First-principles data

Q: What does DFT-r2SCAN give for Pd12Sn3Sb (P4/mmm)?
A: The elastic constant (C11) is 230 GPa, the elastic constant (C12) is 131 GPa, the elastic constant (C13) is 135 GPa, the elastic constant (C33) is 228 GPa, the elastic constant (C44) is 69.7 GPa and the elastic constant (C66) is 67.6 GPa.

Q: What does r2SCAN+rVV10 give for BaSiO3 (001)/GaP (100)?
A: The work of separation is 0.908 J/m², the shortest distance across is 1.92 Å and the interface dipole is -2.41 eV.

Task: estimate the DFT-HSE06 result for LiNi6O6F (I4/mmm).
Answer: calculated least direct gap 4.86 eV

Task: estimate the r2SCAN shifted to the HSE06 gap result for calcium titanium nitride (CaTi4N6) (Cmcm).
Answer: calculated onset above band gap 0.42 eV, onset of direct absorption at 10 per μm 1.68 eV, direct absorption at 589 nm 14 per μm and efficiency of an ideal solar cell 0.5 μm thick by direct absorption 21.0 %

Q: What does r2SCAN+U give for Rb2UBr6 (P21/c)?
A: The bulk over shear modulus is 2.65, the longitudinal sound speed is 1.60 km/s, the transverse sound speed is 0.80 km/s, the mean sound speed is 0.90 km/s, the Debye temperature is 79 K and the minimum lattice thermal conductivity is 0.15 W/(m K).

Task: estimate the DFT-r2SCAN result for the Ti-V-Sn compound TiV2Sn (Ama2).
Answer: field gradient Vzz (Ti) 0.38 ×10²¹ V/m², field gradient's asymmetry (Ti) 0.92, quadrupole coupling size (Ti) 2.25 MHz, highest NQR line (Ti) 0.440 MHz, field gradient Vzz (Sn) 1.53 ×10²¹ V/m² and field gradient's asymmetry (Sn) 0.78

Q: What does DFT-r2SCAN give for Ir3PtB3 (R-3)?
A: The bulk modulus is 231 GPa.

Task: estimate the the study of a defect in DD-RSH-CAM (with r2SCAN's lattice and size correction) result for the point defect H_i in wurtzite beryllium telluride.
Answer: defect's donor level by DD-RSH-CAM, below the conduction-band bottom 2.31 eV, defect's acceptor level by DD-RSH-CAM, above the valence-band top 0.84 eV, defect's deepest level by DD-RSH-CAM, from the nearer band edge 0.84 eV and formation energy of interstitial H⁺ at the valence-band top, from H2 gas, by DD-RSH-CAM 1.53 eV

Q: What does r2SCAN+rVV10 with HSE06 band edges give for the point defect O_Te in bismuth gallium telluride (BiGaTe) (Cm) (Wyckoff position 2a at (0.78, 0, 0.21), chemical potentials most favourable to the defect)?
A: The formation energy with Fermi level at valence band top (charge 0) is 1.40 eV, the formation energy with Fermi level at valence band top (charge -1) is 3.10 eV and the formation energy with Fermi level at valence band top (charge -2) is 4.43 eV.

Q: What does DFT-r2SCAN give for the Mg-Ag compound Mg5Ag3 (I4/mcm)?
A: The bulk modulus is 60 GPa.

Task: estimate the r2SCAN+rVV10 result for OsTe2Cl12 (P-1).
Answer: field gradient Vzz (Te) -26.0 ×10²¹ V/m² and field gradient's asymmetry (Te) 0.12

Task: estimate the r2SCAN with spin–orbit coupling result for electrons in the conduction band of PdP2O6 (C2/c).
Answer: Seebeck coefficient at 300 K (doping 1e+18 per cm³) -691 μV/K, Seebeck coefficient at 300 K (doping 1e+19 per cm³) -493 μV/K, Seebeck coefficient at 300 K (doping 1e+20 per cm³) -297 μV/K and Seebeck coefficient at 300 K (doping 1e+21 per cm³) -120 μV/K

Task: estimate the r2SCAN with HSE06 band edges result for the point defect Ba_K in KHfS2F (P21/m) (under the most favorable growth conditions for the defect) (remark: further charges may be stable).
Answer: formation energy with Fermi level in mid gap -0.86 eV

Task: estimate the r2SCAN+rVV10 result for C7H13N5 (P-1).
Answer: nearest neighbours (H–N) 1.06 Å, nearest neighbours (C–H) 1.09 Å, nearest neighbours (N–N) 1.31 Å and nearest neighbours (C–N) 1.33 Å

Task: estimate the DFT-r2SCAN result for the Sc-Zr-In compound Sc3Zr2In (Pmc21).
Answer: electrons per atom (filled shells, In 5p) 2.6 and band centre from the Fermi level (filled shells, In 5p) -2.05 eV

Task: estimate the r2SCAN+rVV10 result for Ta2NbTe2S4 (P3m1).
Answer: site moments (Nb) -0.34 μB

Q: What does DFT-r2SCAN give for the point defect Ir_Ru in Ta-Ru-Rh compound TaRuRh2 (P4/mmm) (sublattice concentration 1/8)?
A: The density of states within about 0.4 eV of the Fermi level is 0.694 states/eV per atom.

Q: What does DFT-HSE06 give for HgZn2CdSSe3 (Cm) (ε_biax = -0.75% in the (001) plane)?
A: The calculated band gap is 1.3 eV.

Q: What does DFT-r2SCAN give for the Y-Rh-Al compound Y2Rh3Al (R-3m)?
A: The field gradient Vzz (Y) is 4.52 ×10²¹ V/m², the field gradient's asymmetry (Y) is 0.00, the field gradient Vzz (Rh) is 13.1 ×10²¹ V/m², the field gradient's asymmetry (Rh) is 0.72, the field gradient Vzz (Al) is -2.75 ×10²¹ V/m² and the field gradient's asymmetry (Al) is 0.00.

Q: What does DFT-HSE06 give for O vacancy in Li4TaNb3O12 (R3) (site 9b at 0.01 0.38 0.47) (remark: further charges may be stable)?
A: The emission width at 300 K (hole capture at charge +1) is 0.71 eV.

Q: What does r2SCAN+rVV10 give for BaGdAgSeS2 (Cmcm)?
A: The nearest neighbours (Ag–S) is 2.50 Å, the nearest neighbours (Ag–Se) is 2.63 Å, the nearest neighbours (Gd–S) is 2.83 Å and the nearest neighbours (Ba–Se) is 3.18 Å.

Task: estimate the DFT-r2SCAN result for LaAsP (P21/c).
Answer: field gradient Vzz (La) -6.85 ×10²¹ V/m², field gradient's asymmetry (La) 0.97, quadrupole coupling size (La) 34.1 MHz, highest NQR line (La) 6.58 MHz, field gradient Vzz (As) -26.3 ×10²¹ V/m² and field gradient's asymmetry (As) 0.54

Q: What does DFT-PBEsol give for lanthanum cobalt boride (LaCo2B2) (I4/mmm) (at a pressure of 3 GPa)?
A: The density of states within about 0.2 eV of the Fermi level is 0.427 states/eV per atom, the Drude plasma energy (mean over directions) is 3.994 eV, the Drude plasma energy (in the basal plane) is 3.610 eV, the Drude plasma energy (along c) is 4.668 eV, the resistivity times mean free path, ρλ (mean over directions) is 13.45 10⁻¹⁶ Ω m² and the resistivity times mean free path, ρλ (in the basal plane) is 15.93 10⁻¹⁶ Ω m².

Q: What does r2SCAN+rVV10 give for SnO2 (110)/cubic GaN (110)?
A: The work of separation is 1.07 J/m², the shortest distance across is 1.92 Å and the interface dipole is 0.224 eV.

Q: What does DFT-r2SCAN give for cobalt nickel phosphide (Co6NiP4) (P-6m2)?
A: The field gradient Vzz (Ni) is 4.96 ×10²¹ V/m², the field gradient's asymmetry (Ni) is 0.01, the quadrupole coupling size (Ni) is 19.4 MHz and the highest NQR line (Ni) is 9.71 MHz.

Task: estimate the DFT-r2SCAN result for an isolated Si impurity in vanadium aluminum carbide MAX phase (P63/mmc) (remark: it replaces Al; with a chemical potential of -0.67 eV for the replaced atom).
Answer: heat of solution from its element -0.62 eV

Task: estimate the DFT-r2SCAN result for La2N2S (C2/c) (T = 600 K).
Answer: lattice thermal conductivity (a) 1.6 W/(m K), lattice thermal conductivity (b) 1.8 W/(m K) and lattice thermal conductivity (c) 1.8 W/(m K)

Q: What does DFT-HSE06 give for Ga4GeC4 (P63mc)?
A: The calculated band gap is 1.5 eV.

Task: estimate the DFT-r2SCAN result for calcium scandium tin oxide (Ca2Sc2Sn2O) (I4/mmm).
Answer: permittivity at 633 nm (ε1) 8.4 and permittivity at 633 nm (ε2) 13

Task: estimate the r2SCAN+rVV10 result for monoclinic indium monoselenide.
Answer: shear modulus 18.2 GPa, Young's modulus 45.6 GPa, Poisson ratio 0.25, density 6.04 g/cm³, hydrostatic bulk modulus 20.2 GPa and universal anisotropy index 5.4
Experiment gives it a bulk modulus of 44 GPa (equation-of-state fit). Experiment gives InSe (phase not stated) a density of 5.55 g/cm³.

Q: What does optB86b-vdW give for Rh2IrTe6 (C2/m)?
A: The volume is 24 Å³/atom.

Q: What does DFT-r2SCAN give for the neutral point defect Vac_Ni in spinel trinickel tetrasulfide (8a site (0.12, 0.12, 0.12), Ni-rich conditions)?
A: The unrelaxed formation energy is 1.62 eV and the change of net moment is -0.2 μB.